| Formula | Space group | measured | Functional | Remark | Result |
|---|---|---|---|---|---|
| tetragonal Sr₁₁Os₄O₂₄ | No. 88 | - | r2SCAN+rVV10 | the magnetic order is undecided | magnetization M 0.05 μB per atom |
| CaAu12Pb3Bi2 | P3m1 | - | r²SCAN | - | magnetization M 0.00 μB per atom |
| tetragonal CsCd₂As₂ | No. 139 | - | r²SCAN | - | V/N 29.8 Å^3/atom |
| hexagonal Zr₃Mo₂Al₃B | No. 193 | - | PBEsol | - | average linear CTE at room temperature from full quasi-harmonic PBEsol calculations 7.0 10⁻⁶/K; degree of compensation of positive thermal expansion by NTE modes at room temperature, calculated with PBEsol 1 % |
| triclinic cesium fluorochromate | No. 2 | - | r²SCAN | - | magnetization M 0.00 μB per atom |
| tetragonal TiVC₂ | No. 123 | - | PBEsol | - | lowest zone-center optical phonon frequency (negative if imaginary) 292.2 1/cm; ρab (phonon-limited, 300 K) 33.66 micro-ohm cm; 300 K lattice-scattering resistivity along c 20.52 micro-ohm cm; electron-phonon coupling constant λ 0.692; electron mean free path at room temperature 4.327 nm |
| In5Cr3O12 | I213 | - | HSE06 | - | formation energy from the elements -1.84 eV/atom |
| cubic VMn | No. 221 | volume 12.19 Å³/atom (diffraction) | MACE-MPA-0 (machine-learned potential) | - | V/N 11.9 Å^3/atom |